DFT results

formula  space group  case  method  remark  result  experiment
tetragonal Sc₅CS₄  No. 139  -  r2SCAN  -  reflectance at 450 nm 20 %; reflectance at 550 nm 25 %; reflectance at 633 nm 25 %; reflectance at 650 nm 26 %  -
LiSr2Mg2AlN4  P1  -  HSE06  -  calculated smallest direct gap 2.92 eV; calculated electronic band gap Eg with SOC included 2.92 eV  -
cubic In₂Ge₂O₇  -  +1.5% biaxial strain in the (111) plane  HSE06  -  a 9.772 Å; ρ_calc 6.936 g/cm3; avg. NN distance rNN 1.941 Å; shortest Ge–X distance (X in the first shell) 1.855 Å; longest Ge–neighbour distance in the first coordination sphere 1.911 Å; relative change in the (111) interplanar spacing -1.565 %  -
MgYPdAu  F-43m  -  sX-LDA  -  calculated energy band gap 0.00 eV  -
monoclinic Rb₂WBr₄F₂  No. 12  -  r2SCAN+U+rVV10  -  distance to the convex hull 22 meV per atom; ρ_calc 4.82 g/cm3  -
tetragonal CdZr₂O₂  No. 139  -  r2SCAN  -  net magnetization 0.00 Bohr magnetons per atom  -
tetragonal Al₂SiSe  No. 122  -  PET-OMAD-S (machine-learned potential)  -  lowest zone-centre optic mode frequency (negative when imaginary) 88.73 1/cm; κl,avg (300 K) 15.86 W/(m K); κL perpendicular to c at 300 K 16.54 W/(m K); κL,c(300 K) 14.50 W/(m K); direction-averaged lattice contribution to the thermal conductivity at 300 K with every element isotopically pure 16.39 W/(m K)  -
rhombohedral Cd₂Zn₂S₃Te  No. 160  -  r2SCAN  -  lowest zone-centre optic mode frequency (negative when imaginary) 22.87 1/cm  -
tetragonal CeMgSbN  No. 129  -  r2SCAN  -  electric field gradient Vzz at Mg -0.019 ×10²¹ V/m²; EFG asymmetry parameter η at the Mg site 0.00; absolute value of eQV_zz/h at the magnesium nucleus 0.093 MHz; Mg NQR frequency ν_NQR (highest line) 0.028 MHz; electric field gradient Vzz at Sb 7.15 ×10²¹ V/m²; EFG asymmetry parameter η at the Sb site 0.00  -
In0.8125Al0.1875As/In0.25Al0.75As0.1875Sb0.8125 on In0.875Al0.125As(001)  -  -  HSE06+SOC  -  barrier height for electrons going from In₀.₈₁₂₅Al₀.₁₈₇₅As to In₀.₂₅Al₀.₇₅As₀.₁₈₇₅Sb₀.₈₁₂₅ 1.04 eV; barrier height for holes going from In₀.₈₁₂₅Al₀.₁₈₇₅As to In₀.₂₅Al₀.₇₅As₀.₁₈₇₅Sb₀.₈₁₂₅ -0.424 eV; calculated band gap of In₀.₈₁₂₅Al₀.₁₈₇₅As 0.676 eV; calculated band gap of In₀.₂₅Al₀.₇₅As₀.₁₈₇₅Sb₀.₈₁₂₅ 1.30 eV  -
monoclinic LiPm₂IrO₆  No. 14  -  r2SCAN  4f levels left out  distance to the convex hull 0.0 meV per atom; ρ_calc 8.17 g/cm3; total magnetic moment without the 4f contribution 0.00 μB per formula unit; heat of formation with spin-orbit effects included -2.556 eV/atom  -
mcconnellite (CuCrO₂)  -  -  PBE  -  local spin moment on Cr 2.33 Bohr magnetons  ordered moment = 2.8 μB (single crystal, for Cr, 5 K, neutron diffraction)
tetragonal CdIn₂GeAs₄  No. 121  at 600 K  r2SCAN+rVV10  -  median phonon mean free path for heat conduction 120 nm; median speed of heat-carrying phonons 2.1 km/s; τ_median of heat-conducting phonons 55 ps  -
rhombohedral KBi₂NbO₆  No. 146  -  HSE06+BSE  -  electron–hole binding energy of the lowest direct excitonic state 0.478 eV; spectral position of the lowest-energy bright exciton 3.790 eV; lowest photon energy hν with α ≥ 10 μm⁻¹ 3.666 eV; reflectivity R(λ = 589 nm) 19.53 %; refractive index at 589 nm 2.584  -
monoclinic Li₃Mo(PO₄)₂  No. 12  -  r2SCAN+U  -  net magnetization 0.00 Bohr magnetons per atom  -
CaRh6SiAs3  P-6m2  -  r2SCAN  -  electric field gradient Vzz at As 5.24 ×10²¹ V/m²; EFG asymmetry parameter η at the As site 1; absolute value of eQV_zz/h at the arsenic nucleus 39.4 MHz; As NQR frequency ν_NQR (highest line) 22.7 MHz  -